Calculated properties

Compound & Space group & measured & Theory & Isochoric heat capacity (50 K) [J/(mol K)] & Isochoric heat capacity (100 K) [J/(mol K)] & Isochoric heat capacity (200 K) [J/(mol K)] & Isochoric heat capacity (298 K) [J/(mol K)] & Isochoric heat capacity (600 K) [J/(mol K)] & Isochoric heat capacity (1000 K) [J/(mol K)] \\
\hline
cubic cesium dodecaborate (Cs2B12H12) & Fm-3, #202 & - & DFT (r2SCAN) & 68 & 91 & 153 & 247 & 437 & 536 \\
Mn3Ni5 & Cmmm & - & DFT (r2SCAN) & 27.2 & 101.6 & 165.6 & 183.2 & 195.2 & 197.6 \\
aluminum arsenide (AlAs) & - & heat capacity 43.2 J/(mol K) (300 K, handbook value) & DFT (r2SCAN) & 9.8 & 22.8 & 38.2 & 43.8 & 48.2 & 49.2 \\
tetragonal FeBa2O3F & P4/nmm, #129 & - & r2SCAN+U & 35.0 & 83.3 & 132.3 & 151.9 & 168.0 & 172.2 \\
tetragonal TiP2S8 & P-4n2, #118 & - & r2SCAN+rVV10 & 52 & 120 & 197 & 230 & 261 & 270 \\
monoclinic CrScLa2S6 & P2_1/c, #14 & - & DFT (r2SCAN) & 54 & 133 & 206 & 228 & 244 & 247 \\
TiTa2C3 & Immm & - & DFT (r2SCAN) & 16.8 & 45.0 & 82.8 & 108.0 & 136.2 & 144.6 \\
monoclinic Cs3BAs2 & C2/c, #15 & - & r2SCAN+rVV10 & 91.2 & 114.6 & 130.8 & 137.4 & 145.2 & 147.6 \\
monoclinic tritin tetroxide (Sn3O4) & P2_1/c, #14 & - & r2SCAN+rVV10 & 31.5 & 68.6 & 114.8 & 138.6 & 163.8 & 170.1 \\
fluorite-type niobium dihydride (NbH2) & - & - & DFT (r2SCAN) & 6.6 & 16.5 & 23.1 & 28.5 & 49.8 & 63.3 \\
Fe2GeS4 & Pnma & - & DFT (r2SCAN) & 37.8 & 92.4 & 142.1 & 158.2 & 170.1 & 172.9 \\
monoclinic Mg3Ba2H10 & C2/m, #12 & - & DFT (r2SCAN) & 40 & 81 & 136 & 189 & 292 & 339 \\
monoclinic Er3LaS6 & P2_1/m, #11 & - & DFT (r2SCAN) & 66 & 146 & 212 & 231 & 245 & 248 \\
double perovskite BiNaCs2F6 & - & - & DFT (r2SCAN) & 103 & 169 & 218 & 233 & 245 & 248 \\
orthorhombic CaNiAsO5H & P2_12_12_1, #19 & - & r2SCAN+U & 19.8 & 63.0 & 121.5 & 153.9 & 194.4 & 208.8 \\
tetragonal Bi2Ni4Zr3Sb2 & I-42m, #121 & - & DFT (r2SCAN) & 75 & 175 & 242 & 260 & 271 & 273 \\